Calculated properties

gamma-Si3N4 (Fd-3m), +3% biaxial strain in the (111) plane by r2SCAN → cell volume per atom 9 Å3/atom; vs measured: unstrained Si3N4 (P63/m): volume = 10.40 Å³/atom (295 K, diffraction)
magnesium phosphide (MgP$_{2}$) (#33), absolute temperature 300 K by r2SCAN → phonon thermal conductivity 13 W m-1 K-1, phonon thermal conductivity of the isotopically pure crystal 13 W m-1 K-1, phonon thermal conductivity for a grain size of 100 nm 5.7 W m-1 K-1, lattice component of thermal diffusivity 8.2 mm²/s, C$_{V}$ per unit volume 1.53 MJ/(m³ K), heat-capacity-weighted anharmonic phonon linewidth as a percentage of frequency 0.92
ordered RhAl$_{0.5}$Ga$_{0.5}$ (#166), SL with (m, n) = (4, 4) by PBEsol → ΔH$_{f}$ -0.9 eV/atom
La$_{2}$AgAl$_{3}$ intermetallic (#8) by r2SCAN → Re(ε) at 633 nm 1.2, Im(ε) at 633 nm 23
thallium yttrium selenide (TlYSe$_{2}$) (#166) by r²SCAN+rVV10 → calculated bandgap 1.5 eV
yttrium gallium arsenide (Y$_{2}$GaAs) (#63) by r²SCAN+rVV10 → ΔH$_{f}$ -1.3 eV/atom
NaGdTi2O6 (Pmn21) by r2SCAN → μ_0M_s 0.73 T
manganese ditelluride (#227) by r2SCAN (remark: doubtful: it includes the strain energy of another functional's geometry) → total energy with respect to the R$\bar{3}$m structure 1.72 meV/atom
CaCu$_{5}$Al$_{7}$ intermetallic (#44) by r2SCAN → hyperbolic bandwidth 0.00 eV, average interband ε₂ between 800 and 2500 nm 40
BaPd2S4 (P21/m) by r²SCAN with spin–orbit coupling (remark: The undoped crystal's own electrons and holes change the coefficient by 10 μV/K or more up to 10¹⁸ per cm³ at 900 K, and the second set's often at heavier doping and lower temperature too. Those values hang on the gap, and on giving electrons and holes the same relaxation time. r2SCAN usually makes a gap too narrow. HSE06 gives these bands a gap of 1.78 eV) → intrinsic electrical conductivity divided by the relaxation time at 600 K 0.00032 ×10¹⁸ per Ω m s, intrinsic electrical conductivity divided by the relaxation time at 900 K 0.017 ×10¹⁸ per Ω m s
cesium sodium tantalum sulfide (CsNa$_{2}$TaS$_{4}$) (#121) by PBEsol → ΔH$_{f}$ -1.2 eV/atom
tetragonal SZO, at a pressure of 3 GPa by GLLB-SC (remark: doubtful) → harmonic mean of the directional hole effective masses 3.315 mₑ
lithium tantalum niobium oxide (Li$_{4}$Ta$_{3}$NbO$_{12}$) (#146), Nb-on-Ta antisite, Wyckoff site 3a, x = 0, y = 0, z = 0.39 by r²SCAN with HSE06 band edges → number of unpaired electrons (q = +3) 1, number of unpaired electrons (q = +2) 0.00, number of unpaired electrons (q = 0) 0.00, number of unpaired electrons (q = -1) 1
cesium antimonide (#194) by r²SCAN+rVV10 → E(VB) − E(VB−1) 0.00 eV
Chevrel-phase NdMo$_{6}$S$_{8}$ by r²SCAN+rVV10, from the Fermi surface → mean free-carrier plasma frequency ω$_{pl}$ 1.49 eV
ScTi$_{4}$Co$_{3}$Pd$_{12}$ intermetallic (#160), double counting: fixed, bands: pbesol, kelvin: 600 by PBEsol+DMFT at 600 K with a fixed double counting, paramagnetic → gap in the paramagnetic DMFT spectral function 0.0 eV, mass renormalisation factor within DMFT 1.93, γ per formula unit (DMFT) 93.3 mJ/(mol K²), largest long-time local moment (z component, paramagnetic DMFT) 0.80 Bohr magnetons, largest instantaneous local magnetic moment along one axis from DMFT 1.62 Bohr magnetons